DFT results

Calculations on trigonal NiCuGa (space group P3m1) with PET-OMat-S (machine-learned potential) yield a bulk modulus of 129 GPa.
Calculations on Pb2ZnSi2O7 (space group P-421m) with r²SCAN yield a mean electron effective mass of 0.40 electron masses.
With r²SCAN, we obtain for HfTiOs2 (space group Fm-3m) a phonon-limited resistivity at 300 K along the best direction in r2SCAN of 5.66 μΩ cm, a ratio of the highest to the lowest resistivity by direction in r2SCAN of 1, a phonon-limited resistivity at 77 K by Ziman's formula in r2SCAN of 0.73 μΩ cm, a rise of the phonon-limited resistivity with temperature at 300 K in r2SCAN of 0.38 % per K, a Drude lifetime of the electrons at 300 K in r2SCAN of 84.4 fs and a plasma energy in r2SCAN of 3.20 eV.
As measured, LiNbO3 (R3c) has a refractive index of 2.2 (at 1060 nm, 298 K) and a size of the birefringence of 0.086 (single crystal, at 633 nm). Calculations on ferroelectric LiNbO3 (space group R3c) with r2SCAN, of the electrons alone, at long wavelengths yield a refractive index of 2.214 and a birefringence of 0.057.
Calculations on tetragonal TiAlN2 (space group P-4m2) with optB88-vdW yield a theoretical band gap of 0.00 eV.
When SrF2 (Fm-3m) at ambient pressure is measured, the volume is 16.26 Å³/atom (diffraction). Calculations on cubic SrF2 (space group Fm-3m) (at 6 GPa) with PBEsol yield a volume of 14.8 Å³ per atom.
When Ni3Sb4O6F6 (I-43m) is measured, the density is 5.501 g/cm³ (cubic, X-ray density). With PBE, we obtain for cubic Ni3Sb4O6F6 (space group I-43m) a density of 5.30 g/cm³, an energy above competing phases of 79 meV/atom and a cohesive energy of 4.19 eV/atom.
With r2SCAN+rVV10, we obtain for tetragonal Tl2EuF8 (space group I4/mmm) (remark: the magnetic order is undecided) a largest atomic moment of 6.20 μB, a magnetisation of 0.45 T, a size of the spin polarisation at Fermi level of 82 % and a lead of parallel spins over the best other order of 0.0 meV per magnetic atom.
With r²SCAN, we obtain for orthorhombic NaPtB (space group Pbam) (wavelength: 413, thickness: 10) a least plasma energy over polarisations of 2.87 eV, a reflectance at 413 nm of 38 %, a plasmonic quality −ε1/ε2 at 413 nm of 0.00, a lightness L* of 48, a redness a* of 0.00 and a yellowness b* of -21.
With PBE, we obtain for cubic YCd3 (space group Pm-3m) (wavelength: 633, thickness: 10) a redness a* of 0.00, a yellowness b* of 9, a chroma C* of 9, a share of sunlight that a flat surface absorbs of 33 %, a share of daylight that a film 10 nm thick passes of 37 % and a width of the hyperbolic range of photon energy of 0.00 eV.
With PBEsol, harmonic, we obtain for triclinic BeHfF6 (space group P1) a lowest optical phonon at Γ (negative if imaginary) by PBEsol of 101 cm⁻¹, a highest phonon at Γ without the LO shift by PBEsol of 784 cm⁻¹, a lowest phonon among the waves that double the cell (negative if imaginary) by PBEsol of 32 cm⁻¹, a most imaginary phonon (negative, or 0 if there is none) by PBEsol of 0 cm⁻¹, a top of the phonon spectrum by PBEsol of 907 cm⁻¹ and a mean phonon frequency by PBEsol of 349 cm⁻¹.
With r2SCAN+U, we obtain for orthorhombic CoScAlO4 (space group Imma) a volume of 10.7 Å³ per atom.
With r²SCAN, we obtain for trigonal SrRh2As2 (space group P3221) a density of 7.17 g/cm³, an energy above competing phases of 8 meV/atom, a cohesive energy of 4.57 eV/atom and a states at Fermi level of 0.035 per eV per atom.
With WC, we obtain for tetragonal LiBGeO4 (space group I-4) (remark: doubtful: it includes the strain energy of another functional's geometry) a formation energy of -2.14 eV per atom.
With r²SCAN, we obtain for rhombohedral FeBe3 (space group R-3m) a density of 4.02 g/cm³, a cohesive energy of 4.14 eV/atom and a states at Fermi level of 0.185 per eV per atom.
Measurements on unstrained NbB2 (P6/mmm) find a resistivity of 32 μΩ cm (300 K), a resistivity of 12 μΩ cm (298 K, probably sintered sample) and an electron–phonon coupling constant of 0.36 (polycrystal, by McMillan's formula, McMillan formula from calorimetric Tc and Debye temperature). With PBEsol, we obtain for hexagonal NbB2 (+0.5% strain applied along the [0001] axis) a lowest optical phonon at the zone centre (negative if imaginary) of 432.7 cm⁻¹, a resistivity from phonons at 300 K (in the basal plane) of 8.682 μΩ cm, a resistivity from phonons at 300 K (along c) of 8.707 μΩ cm, an electron-phonon coupling constant λ of 0.693 and an electrons' mean free path at 300 K of 7.462 nm.
With HSE06, we obtain for monoclinic CaGaSiN3 (space group Cc) a net magnetic moment of 0.00 μB per atom.
Calculations on tetragonal Ca2CoGa4Ge2 (space group I4/mmm) with r²SCAN yield a volume of 18.9 Å³ per atom.
With r²SCAN, we obtain for orthorhombic LiMn2CuAs2 (space group Ibam) a density-of-states mass of the electrons of 1.89 mₑ, an electron mass in the lightest direction of 0.80 mₑ, an electron mass in the heaviest direction of 1.99 mₑ, an electrons' distance to the next band at their edge of 0.02 eV, a density-of-states mass of the holes of 2.05 mₑ and a hole mass in the lightest direction of 0.72 mₑ.
Measurements on WP (orthorhombic MnP-type (B31), Pnma) find a resistivity of 40 μΩ cm (single crystal, 295 K, four-probe resistivity). With r²SCAN, we obtain for hexagonal WP (space group P-6m2) a resistivity at 300 K of 10.3 μΩ cm.
With PET-OMAD-S (machine-learned potential), we obtain for rhombohedral GaScIn2N4 (space group R-3m) a bulk modulus of 188 GPa.
With HSE06, on r2SCAN's cells, we obtain for tetragonal CsNa2Pb2Cl7 (space group P4/mmm) a HSE06 gap's slope with pressure of -131.3 meV per GPa and a slope of the HSE06 band gap with the logarithm of the volume of 3.56 eV.
Calculations on orthorhombic BaSn (space group Cmcm) with PET-OMAD-S (machine-learned potential) yield a shear modulus (Hill average) of 11.86 GPa, a Young's modulus (Hill average) of 30.94 GPa, a Poisson's ratio (Hill average) of 0.305, a longitudinal speed of sound in a polycrystal of 2.754 km/s, a transverse speed of sound in a polycrystal of 1.459 km/s and an elastic Debye temperature of 144.2 K.
With PBE+D3(BJ), we obtain for a two-dimensional crystal of FeOCl-type TiNBr (2 monolayers) a cleavage energy of 0.29 J/m².